DFT results

Within r2SCANh, Ruddlesden-Popper SrGd<sub>2</sub>Al<sub>2</sub>O<sub>7</sub> is found to have a maximum magnetic moment on an individual atom of 6.87 Bohr magnetons, a magnetisation μ<sub>0M</sub> of 0.00 T and an energy of the lowest non-ferromagnetic order relative to the ferromagnetic state of -1 meV per magnetic atom.
orthorhombic TiVO<sub>4</sub> (C222<sub>1</sub>) was studied in r2SCAN+U fit to orders, mean field, where its MFA Curie temperature from a fit to different magnetic orderings equals 81 K.
orthorhombic InSeCl (Pmmn) was studied in r2SCAN+rVV10, where its average volume per atom equals 25.8 Å³/atom.
Within PBEsol, Reuss's bound at 300 K, hexagonal Ti<sub>2</sub>AlB<sub>2</sub> (P-6m2) is found to have a PBEsol Reuss bulk modulus K<sub>R</sub> at room temperature of 157 GPa.
A freestanding sheet of monoclinic HfSn<sub>2</sub>Se<sub>6</sub> (C2/m) (thickness of 2 layers) was studied in PBE+D3(BJ), where its cleavage energy E<sub>cl</sub> equals 0.38 J/m^2.
Within GGA-PBEsol, cubic HfNiSi (F-43m) is found to have a B<sub>0</sub> of 168 GPa.
LaNiAs (P213) was studied in r²SCAN, where its heat of formation equals -1.02 eV/atom.
wurtzite ZnO (P6<sub>3</sub>mc) (ε_[0001] = -2%, uniaxial) was studied in GGA-PBEsol, where its average volume per atom equals 11.8 Å³/atom. In the lab, unstrained ZnO (P63mc) shows a volume of 11.90 Å³/atom (293 K, diffraction).